Simulation summary

At the GGA-PBEsol level, FeIrSrB$_{2}$ [I$\bar{4}$m2, #119] shows a single-crystal elastic constant C13 of 46.84 GPa, a single-crystal elastic constant C33 of 138.5 GPa, a single-crystal elastic constant C44 of 34.69 GPa, a maximum atom-resolved spin moment of 0.451 μB, a ν$_{H}$ of 0.254 and a polycrystalline longitudinal sound velocity of 4.627 km/s.
According to r2SCAN+rVV10 with HSE06 band edges, Fm-3m SrSe(100) on Pnnm In4Te3(010) has a valence-band edge of SrSe above that of In$_{4}$Te$_{3}$ of -1.24 eV and a conduction-band edge of SrSe above that of In$_{4}$Te$_{3}$ of 1.23 eV.
At the GGA-PBEsol level, HfMoSi4C6 [Pmm2] shows a lowest zone-center optical phonon frequency (negative if imaginary) of 56.96 cm^-1.
According to HSE06 + SOC, electrons as charge carriers in Zn$_{2}$BaSb$_{2}$ [Pnma, #62] has a maximum power factor divided by relaxation time at 600 K with a Seebeck coefficient magnitude of at least 100 μV/K of 12 ×10¹⁰ W/(m K² s) and a maximum power factor divided by relaxation time at 900 K with a Seebeck coefficient magnitude of at least 100 μV/K of 23 ×10¹⁰ W/(m K² s).
According to r2SCAN+rVV10, InS [R3m, #160] (remark: without LO-TO splitting) has a highest Γ-point phonon frequency of 267 cm^-1. As measured, InS (Pnnm) has a highest zone-centre phonon of 317.6 cm⁻¹ (single crystal, 300 K, Raman scattering).
At the HSE level, LuOI [P4/nmm] shows a computed E$_{g}$ (direct) of 4.64 eV and a computed band gap including spin-orbit coupling of 4.04 eV.
At the r2SCAN+rVV10 level, Ba7InSb2O2 [I4/mmm] shows a computed band gap including spin-orbit coupling of 0.00 eV.
According to r2SCAN+rVV10, NbN (100) [Fm$\bar{3}$m]/BN (0001) [P6$_{3}$/mmc], coincidence cell 2 has a smallest cross-interface atomic separation of 2.96 Å and an interface dipole of 0.694 eV.
At the r²SCAN level, ThPdBa$_{2}$O$_{6}$ [R$\bar{3}$, #148] shows a net magnetic moment μ of 0.00 μB per atom.
According to r2SCAN+rVV10, AlSnTe3 [P-31m] (+1% biaxial strain in the (0001) plane) has an energy difference ΔE with respect to the unstrained lattice of 2.207 meV per atom and a half-trace of the in-plane stress tensor (compression negative) of 1.072 GPa.
According to r²SCAN, ZrTi2Pt4Sb4 [I-42m] has a B/G ratio of 2.56, a longitudinal sound velocity of 4.44 km/s, a S-wave velocity V$_{S}$ of 2.25 km/s, an average acoustic velocity of 2.52 km/s, a Debye temperature of 268 K and a lower limit of lattice thermal conductivity of 0.63 W/m-K.
At the r2SCAN+rVV10 level, MoO3 on MoSe2 (remark: unreliable, as it has next to no gap) shows an interlayer adhesion energy of 12.27 meV/Å^2.